| Crystal | Space group | Theory | Average volume per atom [Å³/atom] | measured |
|---|---|---|---|---|
| β-tungsten monoboride | - | MS-B86bl | 10 | WB (I41/amd): volume = 10.27 Å³/atom (diffraction) |
| manganese(II) carbodiimide | #166 | r2SCAN meta-GGA | 11 | - |
| dichromium phosphide | #11 | r2SCAN meta-GGA | 13 | Cr2P (Imm2): volume = 12.10 Å³/atom (diffraction) |
| Bi2OSe2 | #129 | optB86b-vdW | 24 | - |